DFT results

formula	space group	system	functional	remark	result	measured
Hg3MoTe2F6	C2/m	-	r²SCAN+U+rVV10	-	electron effective mass along b 0.51 m_e; electron effective mass along a direction 27° from [001] 0.96 m_e; effective mass mn* for electrons 17° away from [101] 3.6 m_e	-
NaBaPdF₆	C2, #5	-	r2SCAN	-	VBM offset between the two spin channels 1.08 eV; fully spin-polarised energy range at the bottom of the conduction band 0.47 eV	-
Tl₂Tm₂PaSe₆	C2/m, #12	-	r²SCAN+rVV10	-	electron effective mass m* 2.40 m_e	-
AuZnIn2	Amm2	-	r2SCAN	-	number of 5p electrons per indium atom in filled states 2.2; occupied In 5p band center relative to the Fermi level -3.67 eV	-
Ag₃UBr₂Cl₆	C2/m, #12	-	r²SCAN+U	-	unsigned on-site spin magnetic moment (U, w/ SOC) 1.05 μB; total spin magnetization with SOC 0.93 μB per formula unit	-
MgMnPd₆	P4/mmm, #123	-	r2SCAN	-	net magnetic moment μ 0.00 Bohr magnetons per atom	-
La₂MnFeO₆	C2/m, #12	-	r²SCAN+U	-	E_hull 21 meV/atom; density ρ 6.57 g/cm3	-
V2W2Mo5	P-1	-	r2SCAN	-	interband part of Im ε(ω) at a photon energy of 3 eV 23; interband part of Im ε(ω) at a photon energy of 5 eV 19	-
GaVO4	Cmcm	V vacancy	r²SCAN with HSE06 band edges	further charges may be stable	no. of unpaired electrons for defect charge +2 1; no. of unpaired electrons for defect charge +1 0.00; no. of unpaired electrons for defect charge -1 2; no. of unpaired electrons for defect charge -2 1; no. of unpaired electrons for defect charge -3 0.00	-
InGaAlTe₃	Cm, #8	-	r²SCAN+D4	-	calculated smallest valence-to-conduction band gap at the same k-point 1.544 eV	-
CaCu	Pnma, #62	-	r²SCAN+rVV10	-	net magnetic moment μ 0.00 Bohr magnetons per atom	-
Ba₂TiSnO₆	Fm3̄m, #225	-	r2SCAN	-	number of 5p electrons per tin atom in filled states 0.9; occupied Sn 5p band center relative to the valence band maximum -3.89 eV; number of 2p electrons per oxygen atom in filled states 5.1; occupied O 2p band center relative to the valence band maximum -1.84 eV	-
Sc₃C₂Sb	P6₃/mmc, #194	-	r2SCAN	-	bulk modulus −V(∂P/∂V) 96.1 GPa	-
Sc₄Cr₂Al₃C₃	C2/c, #15	-	r2SCAN	-	V/N 14.8 A^3/atom	-
monoclinic HfO2	P21/c	Mg on Hf's site next to interstitial F	HSE06	Mg_Hf–F_i(-1) can rearrange into a lower defect; Mg_Hf–F_i can rearrange into a lower defect	metastable double acceptor level (-/2-) above Ev 2.32 eV; metastable double acceptor level (-/2-) below Ec 3.37 eV	-
ordered Zr₀.₅Ti₀.₅O₂	P2/c, #13	-	r2SCAN	-	E 229 GPa	Zr0.5Ti0.5O2 (alloy, Pbcn): Young's modulus = 161 GPa (impulse excitation on ceramics of several porosities)
ZrNi₄Zn₃	Pmma, #51	-	r2SCAN	-	real relative permittivity (n² − k²) at 633 nm -0.41; imaginary permittivity ε″ at 633 nm 20	-
single-layer BiOCl/Pd(110)	-	-	r²SCAN+rVV10	-	ideal work of separation (unrelaxed) 0.795 J/m²; sheet-to-surface distance 2.05 angstrom; work function Φ of the contact 4.86 eV; vacuum level with the sheet relative to that without it -0.133 eV	-
Ir₄PtGa₅	P4/mmm, #123	-	r2SCAN	-	interband part of Im ε(ω) at a photon energy of 0.5 eV 48; interband part of Im ε(ω) at a photon energy of 0.75 eV 42; interband part of Im ε(ω) at a photon energy of 1 eV 29; interband part of Im ε(ω) at a photon energy of 1.25 eV 17; interband part of Im ε(ω) at a photon energy of 1.5 eV 14; interband part of Im ε(ω) at a photon energy of 2 eV 13	-
stannite Cu₂ZnGeS₄	-	-1.5% (001) biaxial strain, out-of-plane dimension fixed	r2SCAN	-	lowest q = 0 optical phonon frequency ν_opt (minus sign if imaginary) 81.18 1/cm	-
TlPTeO₅	P1̄, #2	300 K	r2SCAN	-	v_median of heat carriers along the axis of smallest κ 0.91 km/s; median τph (heat carriers, lowest-κ direction) 5.0 ps	-
FeSnF₄	P2₁/c, #14	-	r²SCAN+U	-	average net Bader charge per Fe atom 1.60 e; average net Bader charge per Sn atom 1.68 e; average net Bader charge per F atom -0.82 e	-
V4O3F9	P1	-	r²SCAN+U	-	density-of-states mass of conduction electrons 12 m_e; effective DOS Nc (T = 300 K) 1e+21 cm^-3; energy of the next same-spin conduction band above the lowest conduction band 0.30 eV; hole effective mass 5.5 m_e; density of states effective mass of holes 6.7 m_e; valence-band effective DOS at 300 K 4.3e+20 cm^-3	-
Sr₂Cu₃GaSn₄	P4̄m2, #115	-	r2SCAN	-	bare plasma frequency ωpl 4.75 eV; rms band velocity at the Fermi level 7.54 ×10⁵ m/s; ρλ 17.4 ×10⁻¹⁶ Ω m²; smallest principal plasma frequency 2.99 eV; maximum plasma frequency 5.43 eV; resistivity × MFP along the best axis 13.9 ×10⁻¹⁶ Ω m²	-